Simulation summary

r2SCAN run on Li2HoIO6 (R-3) finished: volume = 11.4 Å³/atom
r2SCAN run on Cu2MoTi5 (No. 139) finished: volume = 15.3 Å³/atom
r2SCAN run on CdZn3Te3S (Amm2) finished: volume = 27.7 Å³/atom
r2SCAN+rVV10 run on CoLa2Sb3 (No. 99) finished: volume = 27.7 Å³/atom
r2SCAN+D3(BJ)+SOC run on GeHf2 (No. 140) finished: volume = 18.9 Å³/atom
BLYP run on CrMoV2 (No. 225), +0.75% [110] uniaxial strain finished: volume = 13.9 Å³/atom
r2SCAN run on Ho3Ir3Ga8 (Immm) finished: volume = 17.7 Å³/atom
PBEsol run on ordered GaP0.2As0.8 (No. 160) finished: volume = 22.1 Å³/atom
r2SCANh run on CdCu2Te4Ti (No. 121) finished: volume = 28.9 Å³/atom
SevenNet-l3i5 (machine-learned potential) run on double perovskite Ba2CdO6W (No. 225) finished: volume = 15.3 Å³/atom
r2SCAN run on B6NbTi2V2 (No. 65) finished: volume = 9.6 Å³/atom
PBEsol run on AgGaSe2O8 (C2/m) finished: volume = 13.5 Å³/atom
r2SCAN+rVV10 run on AsFeNbNi (No. 62) finished: volume = 13.5 Å³/atom
r2SCAN+U run on BiCoO6Se (No. 163) finished: volume = 11.6 Å³/atom
r2SCAN run on InSc6Sn (No. 123) finished: volume = 23.1 Å³/atom
r2SCAN run on Ni5Se8 (F-43m) finished: volume = 18.6 Å³/atom
PET-MAD-S 1.6 (machine-learned potential) run on ordered In0.2Ga0.2Al0.6P (No. 160), biaxially strained by +2.4% in the (0001) plane finished: volume = 22.2 Å³/atom
r2SCAN+rVV10 run on C16H14CdN6 (P21/c) finished: volume = 9.8 Å³/atom
rVV10 run on ordered HgTe0.75Se0.25 (No. 6) finished: volume = 33.0 Å³/atom
r2SCAN run on Li4O12Te3V (No. 3) finished: volume = 11.1 Å³/atom
EAM (force field) run on CuPd2Pt3 (No. 164) finished: volume = 14.2 Å³/atom
HSE06+D3 run on DyFSe (No. 62) finished: volume = 20.7 Å³/atom
r2SCAN+rVV10 run on Bi3Pd2Sr (No. 12) finished: volume = 26.1 Å³/atom
TM run on CaTiF6 (Fm-3m) finished: volume = 17.7 Å³/atom; vs experiment: CaTiF6 (R-3m): volume 16.99 Å³/atom (diffraction)
r2SCAN+U+rVV10 run on ClCo2F3 (No. 10) finished: volume = 13.3 Å³/atom
LAK run on alpha-tantalum hemicarbide finished: volume = 14.1 Å³/atom; vs experiment: volume 13.77 Å³/atom (293 K, diffraction)
PBEsol run on h-yttrium manganite (No. 185) finished: volume = 12.1 Å³/atom; vs experiment: volume 12.37 Å³/atom (180 K, diffraction)
PBEsol run on ordered HfZrCSe0.5S0.5 (No. 187), (3+3) SL finished: volume = 15.2 Å³/atom
r2SCAN run on Y2FePt4Si3 (P-4m2) finished: volume = 17.2 Å³/atom
PBEsol run on N4TaTi4 (No. 87) finished: volume = 10.4 Å³/atom
r2SCAN run on UPuRuPd (F-43m) finished: volume = 17.4 Å³/atom
r2SCAN run on Sc2Ta2C3 (C2/m) finished: volume = 13.5 Å³/atom